Simulation summary

| Formula | Symmetry | Method | Result | experimental value |
|---|---|---|---|---|
| Y6N5 | C2/m, No. 12 | DFT-r2SCAN | pressure shift rate of the highest-frequency vibrational mode 4.2 cm-1/GPa; −d ln ω_max/d ln V 1.14; smallest Gruneisen parameter of phonon modes at 50 cm-1 and above 1.06; B_0 138 GPa | - |
| ZrAl3-type Pd3In | I4/mmm, No. 139 | DFT-r2SCAN | pressure shift rate of the highest-frequency vibrational mode 3.2 cm-1/GPa; −d ln ω_max/d ln V 2.58; smallest Gruneisen parameter of phonon modes at 50 cm-1 and above 2.2; B_0 161 GPa | - |
| 6H-perovskite Ba3CaRu2O9 | - | DFT-r2SCAN | pressure shift rate of the highest-frequency vibrational mode 7.3 cm-1/GPa; −d ln ω_max/d ln V 0.94; smallest Gruneisen parameter of phonon modes at 50 cm-1 and above -2.0; B_0 104 GPa | - |
| ZrFeSi | Pnma, No. 62 | DFT-r2SCAN | pressure shift rate of the highest-frequency vibrational mode 4.0 cm-1/GPa; −d ln ω_max/d ln V 1.55; smallest Gruneisen parameter of phonon modes at 50 cm-1 and above 1.3; B_0 150 GPa | - |
| Dy2Ti2O7 | Fd-3m | DFT-r2SCAN | pressure shift rate of the highest-frequency vibrational mode 4.7 cm-1/GPa; −d ln ω_max/d ln V 1.26; smallest Gruneisen parameter of phonon modes at 50 cm-1 and above -0.03; B_0 209 GPa | bulk modulus = 197 GPa (single crystal, resonant ultrasound spectroscopy) |
| TaPt2 | Cmcm, No. 63 | DFT-r2SCAN | pressure shift rate of the highest-frequency vibrational mode 1.3 cm-1/GPa; −d ln ω_max/d ln V 1.83; smallest Gruneisen parameter of phonon modes at 50 cm-1 and above 1.6; B_0 263 GPa | - |
| CsWCl6 | C2/c, No. 15 | r2SCAN+U+rVV10 | pressure shift rate of the highest-frequency vibrational mode 5.7 cm-1/GPa; −d ln ω_max/d ln V 0.23; smallest Gruneisen parameter of phonon modes at 50 cm-1 and above 0.21; B_0 15 GPa | - |
| rock salt SnAs | Fm-3m, No. 225 | DFT-r2SCAN | pressure shift rate of the highest-frequency vibrational mode 7.4 cm-1/GPa; −d ln ω_max/d ln V 6.50; smallest Gruneisen parameter of phonon modes at 50 cm-1 and above 6.5; B_0 72 GPa | - |
| Ge3Si | P-4m2, No. 115 | DFT-r2SCAN | pressure shift rate of the highest-frequency vibrational mode 5.2 cm-1/GPa; −d ln ω_max/d ln V 1.00; smallest Gruneisen parameter of phonon modes at 50 cm-1 and above -1.1; B_0 78 GPa | - |
| InBi | P4/nmm, No. 129 | r2SCAN+rVV10 | pressure shift rate of the highest-frequency vibrational mode 1.0 cm-1/GPa; −d ln ω_max/d ln V 0.30; smallest Gruneisen parameter of phonon modes at 50 cm-1 and above 0.3; B_0 34 GPa | - |
| WSeS | P-3m1, No. 164 | r2SCAN+rVV10 | pressure shift rate of the highest-frequency vibrational mode 3.5 cm-1/GPa; −d ln ω_max/d ln V 0.33; smallest Gruneisen parameter of phonon modes at 50 cm-1 and above 0.17; B_0 41 GPa | - |
| Sr3Mn2FeO9 | P-3m1, No. 164 | r2SCAN+U | pressure shift rate of the highest-frequency vibrational mode 7.8 cm-1/GPa; −d ln ω_max/d ln V 1.97; B_0 173 GPa | - |